Computed values

- LuH3O3 in P6_3, no. 173, Sr_Lu center, 1 out of 4: DFT-PBEsol lattice constant a 6.223 Å, length of lattice vector c 3.500 Å, average bond length at the dopant site (15 nearest neighbors) 2.641 Å, relative change in volume per atom 4.775 %
- cubic columbium carbide, at p = 6 GPa: DFT-PBEsol lattice constant a 4.421 Å, mass density 8.062 g/cc, mean nearest-neighbour distance 2.211 Å, smallest first-neighbour distance of carbon 2.211 Å, longest C–neighbour distance in the first coordination sphere 2.211 Å, relative volume variation -1.789 %; vs experimental value: NbC (Fm-3m) at ambient pressure: a = 4.469 Å; NbC (cubic, Fm-3m) at ambient pressure: density = 7.82 g/cm³ (theoretical (fully dense))
- alpha-GeTe in R3m, -0.75% biaxial strain in the (0001) plane: DFT-r2SCAN lattice constant a 4.155 Å, length of lattice vector c 11.11 Å, mass density 6.001 g/cc, mean nearest-neighbour distance 2.805 Å, smallest first-neighbour distance of germanium 2.805 Å, longest Ge–neighbour distance in the first coordination sphere 3.290 Å; vs experimental value: unstrained GeTe (R3m): density = 6.14 g/cm³; unstrained GeTe (rhombohedral, R3m): a = 4.156, c = 10.663 Å
- ZrAl2SrO6 in Imm2, no. 44, +0.8% equibiaxial strain in (001): DFT-PBE lattice constant a 5.408 Å, cell parameter along the b axis 7.578 Å, length of lattice vector c 5.246 Å, mass density 5.079 g/cc, mean nearest-neighbour distance 1.980 Å, smallest first-neighbour distance of aluminum 1.858 Å
- antifluorite diiridium phosphide, Co_Ir center, 1 out of 16: DFT-PBE lattice constant a 5.569 Å, average bond length at the dopant site (4 nearest neighbors) 2.377 Å, relative change in volume per atom -1.099 %
- CdNiTiTe4, sheet: DFT-PBE lattice constant a 3.817 Å, height difference Δz between the highest and lowest atoms 10.74 Å
- rutile SnO2 in P42/mnm, +1.5% biaxial strain in the (001) plane: DFT-PBEsol lattice constant a 4.842 Å, length of lattice vector c 3.181 Å, mass density 6.710 g/cc, mean nearest-neighbour distance 2.071 Å, smallest first-neighbour distance of tin 2.071 Å, longest Sn–neighbour distance in the first coordination sphere 2.098 Å; vs experimental value: unstrained SnO2 (cassiterite, P42/mnm): density = 6.99 g/cm³ (pure material); unstrained SnO2 (tetragonal, P42/mnm): a = 4.761, c = 3.201 Å (polycrystal, minority phase in sintered SnTe pellet, powder XRD Rietveld)
- c-boron nitride, -2% equibiaxial strain in (111): DFT-PBEsol lattice constant a 3.563 Å, mass density 3.644 g/cc, mean nearest-neighbour distance 1.536 Å, smallest first-neighbour distance of boron 1.536 Å, longest B–neighbour distance in the first coordination sphere 1.564 Å, relative change in the (111) interplanar spacing 0.332 %; vs experimental value: unstrained BN (cubic, zincblende, F-43m): density = 3.48 g/cm³ (theoretical density); unstrained BN (zincblende, F-43m): a = 3.61 Å (300 K)
- wurtzite cadmium monosulfide, at p = 4.5 GPa: DFT-PBEsol lattice constant a 4.042 Å, length of lattice vector c 6.587 Å, mass density 5.149 g/cc, mean nearest-neighbour distance 2.473 Å, smallest first-neighbour distance of sulfur 2.473 Å, longest S–neighbour distance in the first coordination sphere 2.476 Å; vs experimental value: CdS (P63mc) at ambient pressure: density = 4.82 g/cm³ (300 K); CdS (wurtzite, P63mc) at ambient pressure: a = 4.135, c = 6.749 Å (298 K)
- fergusonite lanthanum orthoniobate: DFT-r2SCAN lattice constant a 7.373 Å, cell parameter along the b axis 11.54 Å, length of lattice vector c 5.225 Å, mass density 5.877 g/cc, mean nearest-neighbour distance 1.974 Å, conventional unit cell angle β 131.2 °; vs experimental value: a = 5.558, b = 11.529, c = 5.201 Å (monoclinic fergusonite, 300 K, I2/a setting, powder XRD, on the paper's own axes), density = 5.906 g/cm³ (monoclinic, powder, X-ray density, XRD unit cell)
- Ga3Ta in I4/mmm, no. 139, -1.2% equibiaxial strain in (001): DFT-PBEsol lattice constant a 3.731 Å, length of lattice vector c 8.684 Å, mass density 10.72 g/cc, mean nearest-neighbour distance 2.638 Å, smallest first-neighbour distance of tantalum 2.638 Å, longest Ta–neighbour distance in the first coordination sphere 2.862 Å; vs experimental value: unstrained Ga3Ta (I4/mmm): a = 3.79, c = 8.94 Å (diffraction)
- K2NiF4-type dibarium stannate: DFT-PBEsol lattice constant a 4.153 Å, length of lattice vector c 13.16 Å, mass density 6.691 g/cc, mean nearest-neighbour distance 2.220 Å, smallest first-neighbour distance of tin 2.072 Å, longest Sn–neighbour distance in the first coordination sphere 2.077 Å; vs experimental value: a = 4.14, c = 13.295 Å (K2MgF4 type); Ba2SnO4 (I4/mmm): density = 6.4 g/cm³ (nanostructure, experimental, nanocrystalline powder, hydrostatic in toluene)